First-principles data

[r²SCAN+rVV10] C12H13IN2O4 in P21, #4: calculated energy band gap = 2.79 eV
[M11] cooperite (PtS), (100) in-plane biaxial strain of -1.5%: calculated energy band gap = 6.16 eV; vs expt.: unstrained PtS (tetragonal, B17, P42/mmc): optical gap 0.8 eV (polycrystal)
[DD-PBE0] Ca2CdTeO6 in R3, #146: calculated energy band gap = 4.61 eV; vs expt.: Ca2CdTeO6 (P21/c): band gap 3.9 eV (powder, diffuse reflectance)
[HSE] Fr4K2ICl5 in P-3m1, #164, pressurized to 2 GPa: calculated energy band gap = 4.49 eV
[r²SCAN+rVV10] K3Sn5Cl3F10 in Cmcm: calculated energy band gap = 3.39 eV
[HSE] LaOsGe3 in I4mm, (100) surface, 8.8 Å film: calculated energy band gap = 0.00 eV
[HSE] K2SnAs2 in Ibam, #72: calculated energy band gap = 1.72 eV
[HSE] In4NPBi2 in P3m1, #156, pressurized to 2 GPa: calculated energy band gap = 0.00 eV